MACE-MPA-0 (machine-learned potential) gives MnCuAl (space group P4/nmm, No. 129) (remark: without LO-TO splitting) a highest-frequency Γ mode without LO–TO splitting of 286 cm^-1. DFT (r2SCAN) predicts that Li2MnSnSe4 (space group I-4, No. 82) (remark: without LO-TO splitting) has a highest-frequency Γ mode without LO–TO splitting of 338 cm^-1. DFT (PBEsol) gives Ag3PS4 (space group P-43m, No. 215) (+1% biaxial strain in the (111) plane) (remark: without LO-TO splitting) a highest-frequency Γ mode without LO–TO splitting of 460 cm^-1. DFT (PBEsol) predicts that BeO (space group P63/m) (at 1.5 GPa) (remark: without LO-TO splitting) has a highest-frequency Γ mode without LO–TO splitting of 1055 cm^-1. Measurements on BeO (bromellite, P63mc) at ambient pressure find a highest zone-centre phonon of 1097 cm⁻¹ (Raman). DFT (PBEsol) predicts that Sc2CoAl8 (space group P4/mmm, No. 123) (remark: without LO-TO splitting) has a highest-frequency Γ mode without LO–TO splitting of 387 cm^-1. DFT (r2SCAN) predicts that YAsO3 (space group R3m, No. 160) (remark: without LO-TO splitting) has a highest-frequency Γ mode without LO–TO splitting of 746 cm^-1. r2SCAN+U gives Na2Mn2O3 (space group P43212) (remark: without LO-TO splitting) a highest-frequency Γ mode without LO–TO splitting of 605 cm^-1. DFT (r2SCAN) predicts that InAlGe2 (space group P4/mmm, No. 123) (remark: without LO-TO splitting) has a highest-frequency Γ mode without LO–TO splitting of 200 cm^-1. DFT (PBEsol) gives AuTl (space group Pnma, No. 62) (remark: without LO-TO splitting) a highest-frequency Γ mode without LO–TO splitting of 114 cm^-1. DFT (r2SCAN) predicts that Bi2CuTiO6 (space group P21/c, No. 14) (remark: has imaginary modes; without LO-TO splitting) has a highest-frequency Γ mode without LO–TO splitting of 656 cm^-1. PBEsol+U predicts that BaMnF4 (space group Cmc21) (remark: without LO-TO splitting) has a highest-frequency Γ mode without LO–TO splitting of 435 cm^-1. DFT (PBEsol) gives Rb4Li2BiSb (space group Amm2) (+3% uniaxial strain along [001], other dimensions held) (remark: without LO-TO splitting) a highest-frequency Γ mode without LO–TO splitting of 403 cm^-1. r2SCAN+D3(BJ) gives MgSnSeO6 (space group P312, No. 149) (remark: without LO-TO splitting) a highest-frequency Γ mode without LO–TO splitting of 680 cm^-1. PET-OMat-S (machine-learned potential) predicts that MoNi2Cu (space group P4/mmm, No. 123) (remark: without LO-TO splitting) has a highest-frequency Γ mode without LO–TO splitting of 259 cm^-1. DFT (r2SCAN) predicts that orthorhombic Ag2CrO4 (remark: without LO-TO splitting) has a highest-frequency Γ mode without LO–TO splitting of 888 cm^-1. DFT (r2SCAN) predicts that marcasite-type OsTe2 (remark: without LO-TO splitting) has a highest-frequency Γ mode without LO–TO splitting of 229 cm^-1. DFT (r2SCAN) gives AgInSe2 (space group R-3m, No. 166) (remark: without LO-TO splitting) a highest-frequency Γ mode without LO–TO splitting of 175 cm^-1. Measurements on AgInSe2 (I-42d) find a highest zone-centre phonon of 219 cm⁻¹ (single crystal, polarised far-infrared reflectivity at room temperature). optB88-vdW gives HfIrPtAu (space group Pmmm, No. 47) (remark: without LO-TO splitting) a highest-frequency Γ mode without LO–TO splitting of 170 cm^-1. vdW-DF3-opt2 predicts that Sr2AuSb (space group Amm2, No. 38) (remark: without LO-TO splitting) has a highest-frequency Γ mode without LO–TO splitting of 141 cm^-1. hybrid DFT (HSE06) gives Ag5Al (space group P4/mmm, No. 123) (+0.75% uniaxial strain along [100]) (remark: without LO-TO splitting) a highest-frequency Γ mode without LO–TO splitting of 228 cm^-1. DFT (r2SCAN) gives banalsite (Na2BaAl4Si4O16) (space group Iba2, No. 45) (remark: without LO-TO splitting) a highest-frequency Γ mode without LO–TO splitting of 1103 cm^-1. PBEsol+D3 predicts that SnCl3 (space group C2/m) (at 2 GPa) (remark: doubtful: the cells may differ in a second way, such as a distortion that only some of them made, so their differences needn't come from the stated change; without LO-TO splitting) has a highest-frequency Γ mode without LO–TO splitting of 372 cm^-1. r2SCAN+rVV10 predicts that KAs4O6Br (space group P6/mmm, No. 191) (remark: without LO-TO splitting) has a highest-frequency Γ mode without LO–TO splitting of 811 cm^-1. hybrid DFT (HSE06) gives CdZn4O5 (space group R3m, No. 160) (remark: without LO-TO splitting) a highest-frequency Γ mode without LO–TO splitting of 593 cm^-1. DFT (r2SCAN) predicts that NbSn2 (space group Fddd) (remark: without LO-TO splitting) has a highest-frequency Γ mode without LO–TO splitting of 238 cm^-1. DFT (PBEsol) gives Ca2Ni3As (space group R-3m, No. 166) (on the lattice of Ca2Rh3As) (remark: without LO-TO splitting) a highest-frequency Γ mode without LO–TO splitting of 229 cm^-1. r2SCAN+rVV10 gives Ti5S2Se6Te2 (space group P3m1) (+1% biaxial strain in the (0001) plane) (remark: without LO-TO splitting) a highest-frequency Γ mode without LO–TO splitting of 354 cm^-1. MACE-MPA-0+D3(BJ) (machine-learned potential) predicts that In6NP3As2 (space group Pm) (remark: without LO-TO splitting) has a highest-frequency Γ mode without LO–TO splitting of 468 cm^-1. DFT-LDA predicts that BiSbAs2 (space group R3m, No. 160) (remark: without LO-TO splitting) has a highest-frequency Γ mode without LO–TO splitting of 211 cm^-1. r2SCAN+rVV10 gives SiP (space group R-3m, No. 166) (remark: without LO-TO splitting) a highest-frequency Γ mode without LO–TO splitting of 559 cm^-1. In the lab, SiP (Cmc21) shows a highest zone-centre phonon of 554 cm⁻¹ (polarised Raman). BEEF-vdW gives TaWCSe2 (space group P3m1, No. 156) (remark: without LO-TO splitting) a highest-frequency Γ mode without LO–TO splitting of 620 cm^-1. MACE-MPA-0 (machine-learned potential) predicts that BaTiAs2O8 (space group P-3, No. 147) (remark: without LO-TO splitting) has a highest-frequency Γ mode without LO–TO splitting of 891 cm^-1.